Simulation summary

Q: What does EAM (force field) give for hcp ruthenium metal in P6₃/mmc, hexagonal (P = 1.5 GPa) (remark: without LO-TO splitting)?
A: The top zone-centre optical mode is 315 cm⁻¹.

In the lab, FeS2 (Pa-3) shows a highest zone-centre phonon of 430 cm⁻¹ (pyrite, cubic, single crystal, 300 K, micro-Raman).
Task: estimate the GGA-PBEsol result for pyrite iron disulphide in Pa-3, cubic (remark: without LO-TO splitting).
Answer: top zone-centre optical mode 441 cm⁻¹

Q: What does GGA-PBEsol give for D022 titanium trialuminide (remark: without LO-TO splitting)?
A: The top zone-centre optical mode is 350 cm⁻¹.

Task: estimate the r2SCAN+rVV10 result for cubic Cl6 Cs2 Rb1 Y1 in Fm-3m, cubic (remark: without LO-TO splitting).
Answer: top zone-centre optical mode 296 cm⁻¹

Experiment gives unstrained CaS (Fm-3m) a highest zone-centre phonon of 232 cm⁻¹ (infrared spectroscopy).
Q: What does GGA-PBEsol give for rock-salt calcium sulphide (+1.6% biaxial strain parallel to (111)) (remark: without LO-TO splitting)?
A: The top zone-centre optical mode is 222 cm⁻¹.

Task: estimate the GGA-PBEsol result for marcasite-type iron diselenide (+2.4% biaxial strain parallel to (100)) (remark: without LO-TO splitting).
Answer: top zone-centre optical mode 309 cm⁻¹

Task: estimate the PET-OMAD-S (machine-learned potential) result for orthorhombic ruthenium diboride in Fddd, orthorhombic (remark: without LO-TO splitting).
Answer: top zone-centre optical mode 699 cm⁻¹

Q: What does GGA-PBEsol give for YSi2 in P6/mmm (remark: without LO-TO splitting)?
A: The top zone-centre optical mode is 418 cm⁻¹.

Q: What does r2SCAN+rVV10 give for monoclinic thallium trichloride in C2/m, monoclinic (remark: without LO-TO splitting)?
A: The top zone-centre optical mode is 258 cm⁻¹.

When SnO2 (rutile, P42/mnm) at ambient pressure is measured, the highest zone-centre phonon is 782 cm⁻¹ (single crystal, B2g, Raman active).
Task: estimate the GGA-PBEsol result for rutile SnO2 in P42/mnm (at 1.5 GPa) (remark: without LO-TO splitting).
Answer: top zone-centre optical mode 742 cm⁻¹

Task: estimate the r²SCAN result for tetragonal Co2 Rh1 Ta1 in P4/mmm, tetragonal (remark: without LO-TO splitting).
Answer: top zone-centre optical mode 265 cm⁻¹

Q: What does GGA-PBEsol give for NbNi2Al in Fm-3m (remark: without LO-TO splitting)?
A: The top zone-centre optical mode is 305 cm⁻¹.

In the lab, ZnO (P63mc) at ambient pressure shows a highest zone-centre phonon of 551.7 cm⁻¹ (single crystal, 10 K, inelastic neutron scattering).
Task: estimate the GGA-PBEsol result for rock-salt zinc(II) oxide (P = 3 GPa) (remark: without LO-TO splitting).
Answer: top zone-centre optical mode 252 cm⁻¹

Task: estimate the SevenNet-0 (machine-learned potential) result for trigonal Ag2 Au1 Sb1 in P3m1, trigonal (remark: doubtful: it relaxed to a cell whose proportions differ from the given one's by over 8%; without LO-TO splitting).
Answer: top zone-centre optical mode 145 cm⁻¹

Q: What does PET-OMAD-S (machine-learned potential) give for hexagonal tantalum diboride in P6/mmm, hexagonal (keeping the HfB₂ lattice) (remark: without LO-TO splitting)?
A: The top zone-centre optical mode is 724 cm⁻¹.

Task: estimate the PET-OMat-S (machine-learned potential) result for tetragonal N1 Si1 Ti1 in I4₁md, tetragonal (remark: without LO-TO splitting).
Answer: top zone-centre optical mode 635 cm⁻¹

Task: estimate the r2SCAN+rVV10 result for rhombohedral potassium hexafluoroantimonate(V) in R-3, rhombohedral (remark: without LO-TO splitting).
Answer: top zone-centre optical mode 643 cm⁻¹

Task: estimate the r²SCAN result for triclinic Br3 Cl3 Li4 Na2 in P1, triclinic (remark: without LO-TO splitting).
Answer: top zone-centre optical mode 379 cm⁻¹

Q: What does PET-OMat-S (machine-learned potential) give for RuNiAl2 in P4/mmm (remark: without LO-TO splitting)?
A: The top zone-centre optical mode is 379 cm⁻¹.

Q: What does PET-OMAD-S (machine-learned potential) give for CsCl-type GaRu (remark: without LO-TO splitting)?
A: The top zone-centre optical mode is 221 cm⁻¹.

Task: estimate the GGA-PBEsol result for tetragonal Hf2 N4 Nb1 Ti1 in I-4m2, tetragonal (remark: without LO-TO splitting).
Answer: top zone-centre optical mode 574 cm⁻¹

Task: estimate the DFT-LDA result for tetragonal Al3 W2 in I4/mmm, tetragonal (remark: without LO-TO splitting).
Answer: top zone-centre optical mode 365 cm⁻¹

Task: estimate the GGA-PBE result for B2 PdIn (remark: without LO-TO splitting).
Answer: top zone-centre optical mode 132 cm⁻¹

As measured, La2O3 (P-3m1) has a highest zone-centre phonon of 408 cm⁻¹ (single crystal, Raman spectroscopy).
Q: What does GGA-PBEsol give for A-type lanthanum(III) oxide (remark: without LO-TO splitting)?
A: The top zone-centre optical mode is 439 cm⁻¹.

Task: estimate the PET-OMAD-S (machine-learned potential) result for tetragonal Al1 As1 In2 P2 in I-4m2, tetragonal (remark: without LO-TO splitting).
Answer: top zone-centre optical mode 393 cm⁻¹

Task: estimate the DFT-LDA result for rhombohedral S2 Tl1 Y1 in R-3m, rhombohedral (remark: without LO-TO splitting).
Answer: top zone-centre optical mode 272 cm⁻¹

Measurements on KI (Fm-3m) find a highest zone-centre phonon of 101 cm⁻¹ (film, far-infrared transmission).
Q: What does r2SCAN+D3(BJ) give for NaCl-type potassium iodide (remark: without LO-TO splitting)?
A: The top zone-centre optical mode is 109 cm⁻¹.

Task: estimate the PET-OMAD-S (machine-learned potential) result for tetragonal Mo2 Ta1 in I4/mmm, tetragonal (remark: without LO-TO splitting).
Answer: top zone-centre optical mode 266 cm⁻¹

As measured, In2S3 (tetragonal defect spinel, I41/amd) has a highest zone-centre phonon of 367 cm⁻¹ (Raman scattering).
Task: estimate the GGA-PBEsol result for In2S3 in Cc (remark: without LO-TO splitting).
Answer: top zone-centre optical mode 333 cm⁻¹

Q: What does r²SCAN give for tetragonal Cu1 Ru1 Ta2 in I4/mmm, tetragonal (remark: without LO-TO splitting)?
A: The top zone-centre optical mode is 223 cm⁻¹.

Task: estimate the r²SCAN result for tetragonal Mo1 Ta1 W2 in P4/mmm, tetragonal (remark: without LO-TO splitting).
Answer: top zone-centre optical mode 234 cm⁻¹

Q: What does GGA-PBEsol give for antiperovskite Ca₃NSb (-1% biaxial strain parallel to (111)) (remark: without LO-TO splitting)?
A: The top zone-centre optical mode is 329 cm⁻¹.